InZr$_{4}$C$_{2}$Se (P-6m2) was studied in r2SCAN meta-GGA, where its 11 component of the elastic stiffness tensor in Voigt notation equals 279 GPa, its 12 component of the elastic stiffness tensor in Voigt notation equals 71.5 GPa, its 13 component of the elastic stiffness tensor in Voigt notation equals 73.8 GPa, its 33 component of the elastic stiffness tensor in Voigt notation equals 260 GPa and its 44 component of the elastic stiffness tensor in Voigt notation equals 97.1 GPa.
Within HSE06+BSE, CB4Cl6O (R3m) (at 0.5 GPa) is found to have a binding energy of the lowest Q = 0 exciton of 2.296 eV, an energy of the lowest optically active exciton of 3.303 eV and a 589 nm refractive index with excitonic contributions included of 1.859.
Within r2SCAN meta-GGA, Al$_{4}$PdSr$_{2}$Si$_{3}$ (P-4m2) is found to have a volume of 20.1 Å³/atom.
Within HSE06 hybrid DFT, Ba2PdPH (P21/m) is found to have an a-axis lattice constant of 6.915 angstrom, a cell parameter along the b axis of 4.460 angstrom, a cell length c of 8.719 angstrom, a D$_{calc}$ of 5.365 g/cc, a mean nearest-neighbour distance of 2.387 angstrom and a lattice angle β of the conventional cell of 108.1 degrees.
Sc$_{3}$MnSe$_{6}$ (R3) was studied in r2SCAN meta-GGA, where its site-projected magnetic moment of Mn equals 4.01 μB.
Zn$_{2}$PtCa (P4/mmm) was studied in r2SCAN meta-GGA, where its heat of formation equals -0.37 eV per atom.
Within vdW-DF-cx, Ni4InSb (F-43m) is found to have a calculated E$_{g}$ of 0.00 eV.
NiMnO$_{2}$H$_{2}$Cl$_{2}$ (P3m1) was studied in r2SCAN+U+rVV10, where its conduction-band effective mass equals 4.80 m0.
Within MACE-MPA-0 (machine-learned potential), MgPb4S5 (R-3m) is found to have a lowest zone-center optical phonon frequency (negative if imaginary) of 27.04 cm^-1.
BaCaSn (P-1) was studied in HSE06 hybrid DFT, where its calculated E$_{g}$ equals 0.00 eV.
The (0001) surface of RbYTe2 (P63/mmc) (ending in half a plane of Rb over Te, from the bulk band edges) was studied in r2SCAN+rVV10 (remark: The ionisation energy lies outside the usual range, so it may be wrong), where its surface IP equals 1.76 eV.
Experiment gives Al2O3 (R-3c) a band gap of 8.8 eV. Within HSE06 hybrid DFT, Al$_{2}$O$_{3}$ (Pnnm) is found to have a calculated smallest direct band-gap energy E$_{g}$,dir of 6.10 eV.
Within GW (G₀W₀@r2SCAN), SrBa$_{2}$TeO$_{6}$ (R-3) is found to have a calculated E$_{g}$ of 6.04 eV.
BiAu$_{5}$Pd$_{4}$ (C2/m) was studied in HSE06 hybrid DFT, where its calculated band gap in the presence of spin-orbit coupling equals 0.00 eV.
PdPt$_{4}$MgSb (P4/mmm) was studied in TM, where its DOS within ~0.2 eV of E$_{F}$ equals 0.370 states/eV per atom.
Au$_{2}$Cu$_{5}$Pt$_{2}$ (C2/m) was studied in r2SCAN meta-GGA (remark: metallic, and in good metals electrons carry most of the heat), where its Pugh's ratio B/G equals 3.64, its longitudinal wave speed c$_{L}$ equals 4.10 km s⁻¹, its v$_{t}$ equals 1.84 km s⁻¹, its mean acoustic wave velocity equals 2.07 km s⁻¹, its characteristic Debye temperature Θ equals 258 K and its minimum lattice thermal conductivity equals 0.76 W/m-K.
γ-NaAsSe$_{2}$ was studied in r2SCAN+SOC, where its spin splitting of the valence band equals 6 meV, its VB spin-splitting coefficient α equals 0.15 eV Å and its spin splitting Δ$_{CB}$ equals 0.00 meV.
AlPtNi (I4mm) was studied in r2SCAN meta-GGA, where its ε$_{2}$^inter(0.5 eV) equals 72, its ε$_{2}$^inter(0.75 eV) equals 46, its ε$_{2}$^inter(1 eV) equals 26, its ε$_{2}$^inter(1.25 eV) equals 22, its ε$_{2}$^inter(1.5 eV) equals 15 and its ε$_{2}$^inter(2 eV) equals 11.
Within r2SCAN+SOC, free holes in AgGeSiP$_{3}$ (Cm) (remark: The undoped crystal's own electrons and holes change the coefficient by 10 μV/K or more up to 10²⁰ per cm³ at 300 K, up to 10²⁰ at 600 K and up to 10²⁰ at 900 K, and the second set's often at heavier doping and lower temperature too. Those values, of which some even have their sign reversed, hang on the overlap, and on giving electrons and holes the same relaxation time. r2SCAN can close a real gap. HSE06 gives these bands a gap of 0.31 eV) is found to have a Seebeck coefficient (1e+18 cm⁻³ doping, 300 K) of -32 uV/K, a Seebeck coefficient (1e+19 cm⁻³ doping, 300 K) of -20 uV/K, a Seebeck coefficient (1e+20 cm⁻³ doping, 300 K) of 69 uV/K and a Seebeck coefficient (1e+21 cm⁻³ doping, 300 K) of 23 uV/K.
Fm-3m ZrC(100) on Fm-3m HoN(100) was studied in r2SCAN+rVV10, where its minimum atom–atom distance between film and substrate equals 2.35 angstrom and its interfacial dipole equals 1.06 eV.
Within r2SCAN+rVV10, InHgCuTe$_{3}$ (Cm) is found to have an avg. Bader charge (Cu) of 0.22 e, an avg. Bader charge (Hg) of 0.15 e, an avg. Bader charge (In) of 0.80 e and an avg. Bader charge (Te) of -0.39 e.
GaRb$_{6}$BAs$_{4}$ (C2) was studied in HSE06 hybrid DFT, where its heat of formation equals -0.42 eV per atom.
Within r2SCAN meta-GGA, PbB2SnO6 (R-3) (+1% uniaxial strain along [0001]) is found to have a lowest zone-center optical phonon frequency (negative if imaginary) of 82.15 cm^-1, an orientationally averaged electronic relative permittivity ε$_{r}$,∞ of 3.690, a long-wavelength index of refraction (isotropic average) of 1.921 and a birefringence (n$_{e}$ − n$_{o}$) of -0.080.
LaSr$_{3}$SbTe$_{2}$Se (R3m) was studied in r2SCAN+rVV10, where its volume equals 35.0 Å³/atom.